| crystal | symmetry | system | method | remark | result | experiment |
|---|---|---|---|---|---|---|
| Al2As3B | I-4m2, no. 119 | - | GGA-PBEsol | - | lowest optical phonon at the zone centre (negative if imaginary) 80.48 cm⁻¹; mean lattice thermal conductivity at 300 K 38.69 W/(m K); lattice thermal conductivity across the c axis at 300 K 44.97 W/(m K); mean lattice thermal conductivity at 300 K with a single isotope of each element 39.06 W/(m K) | - |
| CHfNTi | P4/mmm, no. 123 | - | r²SCAN | - | volume 11 Å³/atom | - |
| Al3Zr2 | Fdd2, no. 43 | - | anisotropic Eliashberg theory in PBEsol | - | superconducting temperature by anisotropic Eliashberg theory 0.0 K | - |
| Br6Na3Sc | P2_1/c, no. 14 | - | GGA-PBE | - | magnetic moment 0.0 μB/atom | - |
| CaH6IrK | F-43m, no. 216 | - | vdW-DF3-opt2 | - | volume 12 Å³/atom | - |
| MnNSiU | P4/nmm, no. 129 | - | r2SCAN+rVV10 | - | density 9.00 g/cm³; cohesive energy 5.67 eV/atom; states at Fermi level 0.596 per eV per atom | - |
| ceria (ceric oxide) | - | - | GGA-PBEsol | - | static dielectric constant 28 | static permittivity = 23 (microwave dielectric resonator) |
| AlCuNi | P3m1, no. 156 | - | EAM (force field) | doubtful: it relaxed to a cell whose proportions differ from the given one's by over 8%; without LO-TO splitting | highest zone-center phonon 250 cm-1 | - |
| HoThSbO2 | I4mm | - | r²SCAN | - | volume 20 Å³/atom | - |
| GeSb2Te4 | R-3m | Ga substituting for Ge, 1 in 4 | r²SCAN | - | density of states within about 0.4 eV of the Fermi level 0.452 states/eV per atom | - |
| Mn3Na5P4 | P-42m, no. 111 | - | r²SCAN | - | largest atomic moment 3.83 μB; magnetisation 0.20 T; size of the spin polarisation at Fermi level 97 %; lead of parallel spins over the best other order -220 meV per magnetic atom | - |
| Al2Ge2La | P-3m1, no. 164 | - | r²SCAN | - | volume 22 Å³/atom | volume = 22.43 Å³/atom (diffraction) |
| I4Li2Pt | Cmcm, no. 63 | - | r2SCAN+D4 | - | calculated least direct gap 0.79 eV | - |
| rhombohedral lead scandium tantalum oxide | - | - | r2SCAN, of the electrons alone, at long wavelengths | - | refractive index 2.390; birefringence 0.039 | Pb2ScTaO6 (perovskite): refractive index = 2.589 (single crystal, at 457 nm, prism critical angle) |
| CuHf2PS6 | R3 | - | r2SCAN+rVV10 | - | magnetic moment 0.0 μB/atom | - |
| Cd2HgSeTe2 | I-4m2, no. 119 | - | PBE+D3 | - | volume 33 Å³/atom | - |
| AuNaS | Cmme, no. 67 | - | r2SCAN+rVV10 | - | calculated least direct gap 2.43 eV | - |
| hexagonal rhodium monoboride | - | - | r2SCAN+rVV10 | - | volume 10 Å³/atom | - |
| K5Na7O6 | P1 | no spin | r²SCAN | - | density 2.37 g/cm³; cohesive energy 2.83 eV/atom | - |
| As2CdLaNa | Cmc2_1, no. 36 | - | r2SCAN+rVV10 | - | formation energy -1.0 eV/atom | - |
| GaAs incorporating 35% AlAs and 10^18.4 zinc atoms per cm³, grown at 800 °C with anion share 0.6 under a hydrogen pressure of 10^−1 bar and subsequently heat-treated at 400 °C | - | - | HSE (33% exact exchange) defect energies in mass action | - | log10 of the holes per cm³ 18.14; supersaturation -0.565 eV | - |
| Re | Fm-3m | - | SevenNet-l3i5 (machine-learned potential) | - | volume 15 Å³/atom | Re (P63/mmc): volume = 14.71 Å³/atom (diffraction) |
| zincblende cadmium(II) telluride | F-43m, no. 216 | +2% (001) biaxial strain, out-of-plane dimension fixed | LAK | - | lowest optical phonon at the zone centre (negative if imaginary) 119.6 cm⁻¹ | - |
| NiAs-type scandium monotelluride | - | - | r²SCAN | - | spin polarisation of the current, negative for the minority spin 0.0 %; lowest plasma frequency of any direction 2.66 eV; highest plasma frequency of any direction 3.80 eV; resistivity times mean free path 20.2 10⁻¹⁶ Ω m²; resistivity times mean free path, along the best axis 13.5 10⁻¹⁶ Ω m²; resistivity times mean free path, along the worst axis 26.8 10⁻¹⁶ Ω m² | - |